- tetragonal CuK2F5 (P4/mmm): DFT-r2SCAN principal EFG component Vzz at the K site 1.37 ×10²¹ V/m², potassium electric field gradient (EFG) asymmetry parameter 0.59, K quadrupolar coupling magnitude 2.00 MHz, highest pure quadrupole resonance frequency of potassium 1.06 MHz, principal EFG component Vzz at the Cu site 8.05 ×10²¹ V/m², copper electric field gradient (EFG) asymmetry parameter 0.00
- EuNpO4 (R-3m): r2SCAN+U ΔHf -3.36 eV atom⁻¹
- tetragonal AlMnCu2Se4 (101) surface (I-4), terminated by a half-occupied layer of Cu, with Se and Mn beneath: DFT-r2SCAN work function Φ 5.46 eV
- monoclinic Al8In8S15I (Cm): DFT-r2SCAN DOS within ~0.4 eV of EF 0.051 states/eV per atom
- monoclinic Mo2TiTe6 (C2/m): r2SCAN+rVV10 CIE L* 69, CIE 1976 a* coordinate -1, b* -4, colour coordinate C* (CIELAB) 4
- Sr2FeIrO6 (P-1): DFT-r2SCAN ΔHf -2.10 eV atom⁻¹
- Y5ScMg4 (P4/mmm), (100) surface, ending in ScMg4 over 5 Y: DFT-r2SCAN work function Φ 3.44 eV
- monoclinic AuNO2F6 (P2/m): SevenNet-0+D3(BJ) (machine-learned potential) lowest zone-center optical phonon frequency (negative if imaginary) -26.66 cm-1
- α-Ta2C (P-3m1): DFT-r2SCAN (remark: without LO-TO splitting) ω_max(Γ) 654 cm-1
- rhombohedral CrScN2 (R-3m), 600 K: DFT-r2SCAN phonon frequency at which cumulative κ_lat reaches 50% of the total 157 cm-1, phonon frequency at which cumulative κ_lat reaches 90% of the total 363 cm-1
- triclinic VTlOBr3Cl (P1): rVV10 (remark: doubtful) conduction-band effective mass 1.10 m_0
- tetragonal Ga4AgCuNi6 (I4/mmm), +3% biaxial strain in (100), no Poisson relaxation: PET-MAD-S 1.6 (machine-learned potential) strain energy 21.67 meV/atom, mean in-plane stress σ∥ (positive = tensile) 8.851 GPa
- tetragonal GaAgSiSe4 (I-4), substitutional vanadium on the gallium site: r2SCAN+rVV10 with HSE06 band edges ZPL position for hole capture by a center of charge -1 1.78 eV, lattice reorganization energy λ (h⁺ capture, initial q = -1) 0.36 eV, average phonon energy for hole capture in charge state -1 23 meV, Huang–Rhys factor (lower bound) for hole capture in the -1 charge state 16.0, ΔEb (classical, nonradiative hole capture, q = -1) 1.38 eV, peak emission energy Eem for hole capture at charge -1 (if radiative) 1.41 eV
- Li3Nb4VO12 (P1): DFT-HSE06 calculated single-spin-channel band gap 1.37 eV
- orthorhombic HfZn3PN5 (Cmc21): r2SCAN+rVV10 ρ_calc 7.17 g/cm3, energy relative to competing phases 27 meV/atom, cohesive energy of the solid 4.75 eV atom⁻¹
- cubic Zn2TiMg (Fm-3m): HSE12 calculated Eg 0.00 eV
- orthorhombic ZrHfP2S2 (Imm2): DFT-r2SCAN ΔHf -1.45 eV atom⁻¹
- hexagonal InZr2N (P63/mmc): DFT-r2SCAN mean on-site interatomic force constant (IFC) for Zr 211 N/m, mean on-site interatomic force constant (IFC) for In 88 N/m, mean on-site interatomic force constant (IFC) for N 181 N/m
- tetragonal Zr7CeO16 (P-4m2): DFT-r2SCAN total magnetic moment per atom 0.00 Bohr magnetons per atom
- tetragonal ReK2I2Cl4 (I4/mmm): r2SCAN+rVV10 VB1–VB2 splitting in the spin channel of the VBM 0.11 eV
- cubic Co7W (Fm-3m), biaxial ε∥ = -1%, (001) plane: DFT (LDA) total magnetic moment per atom 0.81 Bohr magnetons per atom
- Hg2UCl5 (I4/mmm): r2SCAN+rVV10 current spin polarisation P -8 %
- GeSiO4 (I41md), -1% uniaxial strain along [110]: rev-vdW-DF2 calculated lowest direct bandgap 3.296 eV
- Pu2C3-type Y2C3 (110) surface, C-terminated, with Y beneath: DFT-r2SCAN work function Φ 3.28 eV
- rhombohedral Zn2Cu15Sr2 (R-3m): DFT-r2SCAN bare plasma frequency ωpl 4.72 eV, r.m.s. Fermi speed 5.96 ×10⁵ m/s, λ × ρ0 14.1 ×10⁻¹⁶ Ω m², minimum unscreened plasma frequency 4.35 eV, maximum plasma frequency 5.39 eV, resistivity × MFP along the best axis 11.5 ×10⁻¹⁶ Ω m²
- cubic CrO2 (Fm-3m), in the unit cell of WO2: PET-OMat-S (machine-learned potential) (remark: without LO-TO splitting) ω_max(Γ) 432 cm-1; vs experimental value: unstrained CrO2 (P42/mnm): highest zone-centre phonon 682 cm⁻¹ (polarized Raman spectroscopy)
- orthorhombic AlYSe3 (Ama2): r2SCAN+rVV10 and r2SCAN electron Fröhlich parameter αe 1.43, e⁻ polaron binding energy 47 meV, m*_pol (electron) 0.87 m_0, valence-band Fröhlich constant 1.54, binding energy of the hole polaron 51 meV
- tetragonal Zn2HgMgSe4 (I-42m), selenium monovacancy: r2SCAN+rVV10 with HSE06 band edges (+2/0) CTL above the VBM 0.68 eV, (+2/0) CTL below the CBM 1.30 eV
- rhombohedral AlTlO2 (R32): DFT-HSE06 calculated Eg 3.40 eV
- K3ZnH5 (I4/mcm): DFT-r2SCAN hydrostatic pressure coefficient of the energy gap -11.1 meV/GPa, calculated dE_g/d ln V 0.20 eV, calculated aV (lowest direct gap) 0.00 eV, bulk modulus B 18.0 GPa
- triclinic Pt4Pd2Sb (P1): DFT-r2SCAN number of 5p electrons per antimony atom in filled states 3.0, Sb 5p-band center vs. EF (occupied states) -5.53 eV
- orthorhombic GaZn2RhCa (Imm2): DFT-r2SCAN elastic constant C11 82.9 GPa, elastic constant C12 67.6 GPa, elastic constant C13 78.2 GPa, elastic constant C22 95.9 GPa, elastic constant C23 82.5 GPa, elastic constant C33 121 GPa